DFT results

Task: estimate the r2SCAN+rVV10 result for LiSr2AgH6 (space group Fm-3m).
Answer: density ρ 4.20 g cm⁻³, E_compound − E_competing phases 78 meV per atom and E_coh 2.71 eV atom⁻¹

Task: estimate the r2SCAN result for 10^19.9 cm⁻³ Al-doped Si after growth at 1200 °C in 10^−3.5 bar of hydrogen followed by an anneal at 400 °C.
Answer: log₁₀ of the valence-band hole concentration in cm⁻³ 19.90, log10 of the solubility limit in cm⁻³ 19.92 and supersaturation Δμ -0.0101 eV

Q: What does PBEsol give for LiGaSiO4 (space group C2/m) (at 12 GPa)?
A: The CBM effective mass is 0.43 m₀.

Q: What does PBE give for Be (space group P63/mmc)?
A: The volume per atom is 7.9 Å³ per atom.
Measurements on Be (P63/mmc) find a volume of 8.11 Å³/atom (diffraction).

Task: estimate the r2SCAN result for uranium(VI) oxide (space group Pmmm).
Answer: volume per atom 18.3 Å³ per atom
Experiment gives UO3 (Pm-3m) a volume of 17.82 Å³/atom (diffraction).

Task: estimate the PBEsol, quasi-harmonic to first order result for DyPtGa (space group Pnma).
Answer: mean linear thermal expansivity at 300 K calculated with the PBEsol functional 11.3 ppm/K, PBEsol mean coefficient of linear thermal expansion (CLTE) between 300 and 1000 K 11.7 ppm/K, PBEsol Grüneisen parameter γ at 300 K 1.95 and isochoric thermal pressure coefficient at 300 K calculated with the PBEsol functional 4.21 MPa/K

Q: What does revPBE give for fluorite-type copper dialuminide (space group Fm-3m)?
A: The DOS near EF (about ±0.2 eV) is 0.276 states/eV per atom and the Fermi-surface average of vF is 11.43 10⁵ m/s.

Q: What does LDA give for VCd3 (space group I4/mmm) (on the lattice of VAl3)?
A: The magnetic moment is 0.30 μB per atom.

Q: What does r2SCAN, of the electrons alone, at long wavelengths give for K2AuNbO4 (space group Amm2)?
A: The refractive index is 2.202 and the birefringence δ is 0.340.

Q: What does PET-OMat-S (machine-learned potential) give for Pd3Au3Sn2 (space group Pmm2) (-1.6% biaxial strain in the (001) plane)?
A: The volume per atom is 17.8 Å³ per atom.

Q: What does PBE give for LiMgIn4 (space group P4/mmm) (wavelength: 300, thickness: 10)?
A: The smallest principal plasma frequency ħω_p is 7.31 eV, the R(300 nm) is 83 %, the plasmonic FOM (−Re ε/Im ε) at 300 nm is 3.33, the L* colour parameter is 94, the a* is 0.00 and the b* color value (+ yellow, − blue) is 1.

Task: estimate the r2SCAN+rVV10 result for Li2V5F12 (space group C2/m).
Answer: density ρ 3.75 g cm⁻³, E_compound − E_competing phases 27 meV per atom and E_coh 5.09 eV atom⁻¹

Q: What does r2SCAN+rVV10 give for Ag2AuI3 (space group Cmc21)?
A: The magnetic moment is 0.00 μB per atom.

Q: What does r2SCAN give for KNiIn8 (space group Fm-3m)?
A: The lowest optical phonon frequency is -23 cm⁻¹ and the highest zone-centre vibrational wavenumber excluding the longitudinal-optical (LO) shift is 187 cm⁻¹.

Q: What does r2SCAN+rVV10 give for K3Bi2Cl9 (space group P321)?
A: The volume per atom is 32.3 Å³ per atom.

Q: What does PET-MAD-S 1.6 (machine-learned potential) give for AgMo (space group Cmme)?
A: The E_f is 0.26 eV atom⁻¹.